| Compound | Symmetry | System | Method | Remark | Result | expt. |
|---|---|---|---|---|---|---|
| intermetallic Zr₂Co₂In | P4/mbm | neutral Zr vacancy (V_{Zr}), Zr-rich | r²SCAN | ends as Co on Zr's site beside a vacancy of Co | formation energy E_f 3.39 eV | - |
| intermetallic Pd₃Cu₂Au₄ | C2/m | - | r²SCAN | - | plasma frequency ωp 5.93 eV; rms band velocity at the Fermi level 8.06 ×10⁵ m/s; ρ0λ product 11.9 ×10⁻¹⁶ Ω m²; ħω_p,min 5.51 eV; max. plasma freq. 6.39 eV; resistivity × MFP along the best axis 10.9 ×10⁻¹⁶ Ω m² | - |
| cubic CsMgPO₄·6H₂O | - | - | r²SCAN | - | V/N 10.1 Å³ per atom | volume = 10.09 Å³/atom (295 K, diffraction) |
| InN₂H₆F₃ | C2/m | - | HSE06 | - | computed min. direct gap 6.69 eV; computed band gap with SOC 6.17 eV | - |
| Ni2In3 | P-3m1 | Sc substituting for Ni, 5.56% Sc | r2SCAN+SOC | - | electronic DOS in a window of about ±0.4 eV centered on the Fermi energy 0.338 states/eV per atom | - |
| intermetallic Y₃Ru₃Zn | Cmcm | - | r²SCAN | - | Im ε_inter at ħω = 3 eV 15; Im ε_inter at ħω = 5 eV 6.8 | - |
| Ba₃LuSb₃ (barium lutetium antimonide) | C2/c | - | r2SCAN+rVV10 | - | energy above hull (E_hull) 0.0 meV/atom; cohesive energy 4.10 eV/atom; mass per unit volume 5.97 g cm⁻³; formation energy with SOC -1.295 eV/atom | - |
| Mo₄AlRuN₂ (molybdenum aluminum ruthenium nitride) | P6̄m2 | 1:1 superlattice | r²SCAN | - | V/N 12.6 Å³ per atom | - |
| C₇H₉NO₆S | P1̄ | external pressure of 0.5 GPa | rVV10 | - | lowest zone-center optical phonon frequency (negative if imaginary) 51.13 1/cm | - |
| Ba₅C₂F₂ | Cm | - | r²SCAN | - | V/N 34.9 Å³ per atom | - |
| Y₄Te₂SeS | P2/m | - | r2SCAN+rVV10 | - | E_form -1.88 eV/atom | - |
| intermetallic La₁₂Co₅Ga | C2/m | - | r²SCAN | - | ⟨q_Bader⟩(La) 0.74 e; ⟨q_Bader⟩(Co) -1.43 e; ⟨q_Bader⟩(Ga) -1.75 e | - |